* rhombohedral H3B3O3 [R3]: the Bethe-Salpeter equation for an X-ray absorption spectrum (on r2SCAN's bands) Bethe–Salpeter O 1s photoabsorption cross section at the lowest-energy peak 2.439 Mb
* Ca2Pd2In [C2/c]: r²SCAN solar absorptance of a flat surface 36 %, Q_LSP (−ε′/ε″) at 555 nm 0.66, R(555 nm) 65 %, visible light transmittance of a film 10 nm thick 38 %, polarization contrast in reflectance at 555 nm 18 points
* cubic Cd4TeS3 [P-43m]: r2SCAN+rVV10 mean surface energy of the equilibrium morphology 0.48 J m-2, largest {hkl} Wulff area fraction 96 %, Wulff shape flatness 1, elongation of the Wulff polyhedron 1, Wadell sphericity of the Wulff polyhedron 0.92, formation energy at a particle size of 5 nm -0.580 eV/atom
* B3NP2 [Imm2]: PBEsol average electron effective mass 0.38 mₑ
* BaGaSnH [P3m1]: r²SCAN average volume per atom 24.3 Å^3/atom
* Sr3MnAsF5 [R3m]: r2SCAN+U density 4.40 g cm⁻³, signed distance to the hull of all other phases (positive above) -7 meV/atom
* tetragonal Ba2Cd [I4/mmm]: rev-vdW-DF2 average volume per atom 44.7 Å^3/atom [observed: volume = 46.23 Å³/atom (diffraction)]
* tetragonal WFe4CoAl4 [P4/m]: r²SCAN heat of formation -0.20 eV/atom
* tetragonal Ti2TaAu [P4/mmm]: r²SCAN signed distance to the hull of all other phases (positive above) 58 meV/atom, N(EF) 0.94 per eV per atom
* cubic Hf3Co3Sb4 [I-43d], element: Sb: a learned potential, harmonic, on a structure that the potential relaxed and DFT didn't lowest zone-center optical phonon frequency (MLIP, imaginary shown as negative) -46 cm-1, ML-potential frequency of the top Gamma-point phonon excluding the LO shift 289 cm-1, MLIP-predicted frequency of the softest cell-doubling mode (negative for an unstable mode) -28 cm-1, most negative phonon frequency (MLIP, 0 if no imaginary modes) -46 cm-1, maximum phonon frequency (machine-learning potential) 289 cm-1
* Mn3As2 [Ibam]: r2SCAN+rVV10 maximum magnetic moment on an individual atom 3.97 μB, Js 0.00 T, energy of the lowest non-ferromagnetic order relative to the ferromagnetic state -434 meV per magnetic atom [observed: Mn3As2 (C2/m): ordered moment = 4.48 μB (for Mn, give or take 0.13, the largest of four Mn sites, at 3 K, by neutron diffraction, on a powder), net moment = 0.198 μB/atom (in a field of 10 kOe, at a low temperature, by magnetometry, on a powder)]
* alpha-Li2O: revPBE average volume per atom 8.5 Å^3/atom [observed: volume = 8.18 Å³/atom (diffraction)]
* monoclinic Al6P5As [Cm], using the Ga6P5As cell parameters: r²SCAN hole effective mass mh* harmonically averaged over directions 0.393 mₑ
* rhombohedral Sr2AsI [R-3m]: HSEsol magnetic moment 0.00 μB per atom
* cubic LiZnP [F-43m]: r²SCAN average volume per atom 15.5 Å^3/atom [observed: volume = 16.08 Å³/atom (diffraction)]
* tetragonal Mo3Ag [P4/mmm]: PBEsol (remark: without LO-TO splitting) highest phonon wavenumber at q = 0 (without LO–TO splitting) 260 cm-1
* orthorhombic Mg2IrH2 [Cmcm]: r2SCAN with the coupling to phonons r2SCAN Sommerfeld coefficient 1.97 mJ/(mol K²)
* CuAu-type NbIr: PBEsol lattice parameter a 2.841 Å, unit cell dimension c 3.855 Å, density 15.22 g cm⁻³, mean nearest-neighbour distance 2.784 Å [observed: a = 2.85, c = 3.861 Å (diffraction), density = 15.2 g/cm³ (L1_0)]
* rhombohedral PbSe [R3m]: HSE06 calculated minimum direct energy gap 1.38 eV [observed: PbSe (rocksalt, Fm-3m): smallest direct gap = 0.29 eV (300 K, direct)]
* monoclinic CmTaO4 [P2/c]: r²SCAN average volume per atom 13.1 Å^3/atom
* rhombohedral MgFeBr4 [R-3m]: r2SCAN+rVV10 density 4.30 g cm⁻³, signed distance to the hull of all other phases (positive above) 3 meV/atom, cohesive energy 3.31 eV/atom
* hexagonal Li3P [P63/mmc]: MS2 lowest Γ-point phonon frequency excluding acoustic modes (imaginary reported as negative) 129.7 cm-1
* cubic Cs2AgFeCl6 [Fm-3m]: r2SCAN+U heat of formation -1.54 eV/atom
* tetragonal Ti5GeSb2 [I4/mcm]: PBEsol+DMFT at 600 K with a fixed double counting magnetic-ion character at the poorer band edge in DMFT, set to 0 if gapless or if a wide band determines the gap 0.0 %